{"compound": "orthorhombic GaV₂Ti", "space_group": "Ama2", "method": "r2SCAN", "Ga NQCC (absolute value) [MHz]": 2.98, "highest Ga NQR frequency [MHz]": 1.51}
{"compound": "monoclinic AlNiLa", "space_group": "P2₁/c", "method": "r2SCAN", "Ni NQCC (absolute value) [MHz]": 42.7, "highest Ni NQR frequency [MHz]": 21.4, "electric field gradient (EFG) Vzz at aluminum nuclei [×10²¹ V/m²]": -2.94, "ηQ(Al)": 0.52, "Al NQCC (absolute value) [MHz]": 10.4, "highest Al NQR frequency [MHz]": 2.99}
{"compound": "orthorhombic TiMnSr₄O₈", "space_group": "Cmmm", "method": "r2SCAN+U", "Ti NQCC (absolute value) [MHz]": 12.9, "highest Ti NQR frequency [MHz]": 2.77}
{"compound": "tetragonal PtNiCaGe₂", "space_group": "I4̄m2", "method": "r2SCAN", "Ni NQCC (absolute value) [MHz]": 3.52, "highest Ni NQR frequency [MHz]": 1.76, "electric field gradient (EFG) Vzz at germanium nuclei [×10²¹ V/m²]": 5.24, "Ge NQCC (absolute value) [MHz]": 24.8, "highest Ge NQR frequency [MHz]": 4.13}
{"compound": "orthorhombic MnCr₂Si", "space_group": "Immm", "method": "r2SCAN", "Mn NQCC (absolute value) [MHz]": 29.0, "highest Mn NQR frequency [MHz]": 7.96, "electric field gradient (EFG) Vzz at silicon nuclei [×10²¹ V/m²]": -1.65, "ηQ(Si)": 0.97}
{"compound": "hashemite (CrBaO₄)", "observed": "quadrupole coupling 4.9 MHz (for Cr, for ⁵³Cr, at room temperature, by nuclear magnetic resonance, on a powder)", "method": "r2SCAN", "Cr NQCC (absolute value) [MHz]": 5.59, "highest Cr NQR frequency [MHz]": 2.81}
{"compound": "triclinic C₁₄H₁₃BrN₂PdS", "space_group": "P1̄", "method": "r2SCAN+rVV10", "Br NQCC (absolute value) [MHz]": 235, "highest Br NQR frequency [MHz]": 120}
{"compound": "tetragonal Ga₃Pd₄CaSr₂", "space_group": "P4̄m2", "method": "r2SCAN", "Ca NQCC (absolute value) [MHz]": 3.04, "highest Ca NQR frequency [MHz]": 0.652}
{"compound": "tetragonal AlNi₂Ti₅Zr₂", "space_group": "P4/mbm", "method": "r2SCAN", "Ni NQCC (absolute value) [MHz]": 29.4, "highest Ni NQR frequency [MHz]": 14.7, "electric field gradient (EFG) Vzz at aluminum nuclei [×10²¹ V/m²]": 0.47, "ηQ(Al)": 0.00, "Al NQCC (absolute value) [MHz]": 1.65, "highest Al NQR frequency [MHz]": 0.495}
{"compound": "monoclinic NbK₂Br₂Cl₄", "space_group": "C2/m", "method": "r2SCAN+rVV10", "Nb NQCC (absolute value) [MHz]": 89.5, "highest Nb NQR frequency [MHz]": 14.6, "electric field gradient (EFG) Vzz at bromine nuclei [×10²¹ V/m²]": 16.3, "ηQ(Br)": 0.45, "Br NQCC (absolute value) [MHz]": 122, "highest Br NQR frequency [MHz]": 62.8}
{"compound": "monoclinic ScLaGeO₅", "space_group": "C2/c", "method": "r2SCAN", "Sc NQCC (absolute value) [MHz]": 45.3, "highest Sc NQR frequency [MHz]": 9.71, "electric field gradient (EFG) Vzz at germanium nuclei [×10²¹ V/m²]": 2.82, "ηQ(Ge)": 0.18, "Ge NQCC (absolute value) [MHz]": 13.4, "highest Ge NQR frequency [MHz]": 2.22}
{"compound": "monoclinic Mo₂Nb₆Ti", "space_group": "C2/m", "method": "r2SCAN", "Mo NQCC (absolute value) [MHz]": 0.791, "highest Mo NQR frequency [MHz]": 0.228}